At the DFT (r2SCAN) level, CuO4Ru [Pnc2, no. 30] shows a G of 82.7 GPa, an E of 217 GPa, a ν of 0.31, a volumetric mass density of 6.34 g/cm³, a modulus of hydrostatic compression of 191 GPa and an elastic anisotropy index Aᵁ of 0.14.
At the PET-MAD-S 1.6 (machine-learned potential) level, Ga2InNSb2 [Imm2, no. 44] shows a mean atomic volume of 23.5 Å3/atom.
At the DFT (r2SCAN) level, CHfSnTa [P-3m1, no. 164] shows an ε″ (interband, 0.5 eV) of 44, an ε″ (interband, 0.75 eV) of 38, an ε″ (interband, 1 eV) of 34, an ε″ (interband, 1.25 eV) of 26, an ε″ (interband, 1.5 eV) of 24 and an ε″ (interband, 2 eV) of 16.
At the DFT (r2SCAN) level, Fe2Ge7U3 [Cmmm, no. 65] shows a small-sphere absorption in water over the 400–700 nm range of 13 μm²/μm³ and a small-sphere absorption in water over the 700–1350 nm range of 4.7 μm²/μm³.
According to DFT (r2SCAN), CuLaNiSi2 [P4/nmm, no. 129] has a mean atomic volume of 16.5 Å3/atom.
According to DFT (r2SCAN), YZnZr [Cmcm, no. 63] has a plasma frequency ωp of 3.45 eV, a square root of the mean-square Fermi velocity of 3.56 ×10⁵ m/s, a resistivity–mean free path product (ρλ) of 15.6 ×10⁻¹⁶ Ω m², a lowest plasma frequency ωp of 2.96 eV, a plasma frequency along the direction where it is highest of 3.99 eV and a product of resistivity and electron mean free path along the most favourable axis of 12.0 ×10⁻¹⁶ Ω m².
At the DFT (r2SCAN) level, Ti3Ni2Au3 [P-62m] shows a mean atomic volume of 15.2 Å3/atom.
At the DFT (r2SCAN) level, AuPtSr [Imma, no. 74] shows a CIELAB lightness L* of 81, an a* coordinate in CIELAB color space of 1, a CIELAB b* (+ yellow, − blue) of 6 and a CIE 1976 a,b chroma of 6.
At the DFT (r2SCAN) level, MnAuZn2 [Fm-3m] shows a wavelength of the reflectance dip of 440 nm and a R_min at the reflectivity dip of 37 %.
According to DFT (PBEsol), AlN [P42/mnm, no. 136] (-1% biaxial strain in the (110) plane) (remark: without LO-TO splitting) has a maximum zone-center phonon frequency (no LO-TO splitting) of 822 1/cm. As measured, AlN (F-43m) has a highest zone-centre phonon of 646 cm⁻¹ (film, infrared spectroscopic ellipsometry).
At the DFT (r2SCAN) level, Na2PtS2 [Cmc21, no. 36] (at 300 K) shows a median mean free path of heat carriers of 12 nm, a median group velocity vg of the heat carriers of 2.3 km s⁻¹ and a median τ of heat-carrying phonons of 4.9 ps.
According to r2SCAN+SOC, AlSiY [Cmcm, no. 63] (remark: The undoped crystal's own electrons and holes change the coefficient by 10 μV/K or more up to 10²¹ per cm³ at 300 K, up to 10²¹ at 600 K and up to 10²¹ at 900 K, and the second set's often at heavier doping and lower temperature too. Those values hang on the overlap, and on giving electrons and holes the same relaxation time. r2SCAN can close a real gap) has an intrinsic a-axis conductivity per unit relaxation time (σa/τ) at T = 300 K of 510 ×10¹⁸ per Ω m s, an intrinsic a-axis conductivity per unit relaxation time (σa/τ) at T = 600 K of 500 ×10¹⁸ per Ω m s, an intrinsic a-axis conductivity per unit relaxation time (σa/τ) at T = 900 K of 500 ×10¹⁸ per Ω m s, an intrinsic electrical conductivity in the b direction divided by the relaxation time at 300 K of 200 ×10¹⁸ per Ω m s, an intrinsic electrical conductivity in the b direction divided by the relaxation time at 600 K of 200 ×10¹⁸ per Ω m s and an intrinsic electrical conductivity in the b direction divided by the relaxation time at 900 K of 200 ×10¹⁸ per Ω m s.
According to PET-MAD-S 1.6 (machine-learned potential), Cu2MgSe2SiTe2 [C2, no. 5] (remark: without LO-TO splitting) has a maximum zone-center phonon frequency (no LO-TO splitting) of 380 1/cm.
At the r2SCAN+rVV10 level, C13H15CuN3O5 [Pc, no. 7] shows an average Bader volume of N of 14.4 Å³, an average Bader volume of H of 5.5 Å³, an average Bader volume of Cu of 10.2 Å³, an average Bader volume of C of 9.4 Å³ and an average Bader volume of O of 16.5 Å³.
At the DFT (PBEsol) level, the (10-10) facet of GdPdTl [P-62m, no. 189] (6.7 Å film) shows a net magnetization of 2.39 μB/atom.
At the DFT-LDA level, Hf2TiRh [P4/mmm] shows a density of electronic states g(E) within roughly 0.2 eV on either side of the Fermi level of 1.217 states/eV per atom.
According to hybrid DFT (HSE06), AgCu2PSe4 [I-42m, no. 121] has a calculated smallest direct gap of 1.25 eV.
According to r2SCAN shifted to the HSE06 gap, La2Bi2Ti3O12 [I4/mmm] has a direct absorption onset at α = 1 μm⁻¹ of 4.16 eV, a calculated absorption onset energy minus bandgap of 0.55 eV, a direct absorption onset at α = 10 μm⁻¹ of 4.75 eV, a direct absorption coefficient at 589 nm of 0.00 per μm and a limiting efficiency of a 0.5-micrometre-thick solar cell based on the direct absorption spectrum of 0.0 %.
At the DFT (r2SCAN) level, CoFeHf4P2 [Pm, no. 6] shows a distance between the nearest cobalt and phosphorus atoms of 2.29 Å, a distance between the nearest iron and phosphorus atoms of 2.32 Å, a distance between the nearest hafnium and cobalt atoms of 2.62 Å and a distance between the nearest hafnium and iron atoms of 2.64 Å.
According to r2SCAN+rVV10, amorphous Si0.59Mg0.28Zr0.08Y0.05O1.34N0.237 (remark: a learned potential made the glass) has an optical dielectric constant of 2.94 and a static dielectric constant ε0 of 8.65.
According to r2SCAN+rVV10, YSb (100)/Y3Al5O12 (100) (remark: this method failed a lab check: work of separation) has a W_sep of 1.08 J m-2.
At the r2SCAN with HSE06 band edges level, H vacancy in Y(BH4)3 [Fm-3c] (in equilibrium with the phases into which the crystal would decompose) shows a formation energy ΔEf with the Fermi level at the center of the bandgap of 0.75 eV.
According to r2SCAN+rVV10, Bi2MgRb2Yb [P-4m2, no. 115] has a band center ε_6s − E_VBM of occupied Bi states of -10.87 eV, an electron occupation of the 6p subshell per bismuth atom of 4.3 and a band center ε_6p − E_VBM of occupied Bi states of -2.27 eV.
At the DFT (r2SCAN) level, Na4Sn2Si3O12 [R-3c] shows a conduction-band density-of-states effective mass of 0.42 m₀, an effective density of states in the conduction band at 300 K of 6.9e+18 cm^-3, an energy distance from the lowest conduction band to the next of 1.29 eV, an effective mass (holes) of 2.2 m₀, a DOS effective mass m*_DOS (holes) of 2.4 m₀ and a valence-band effective DOS at 300 K of 9.3e+19 cm^-3.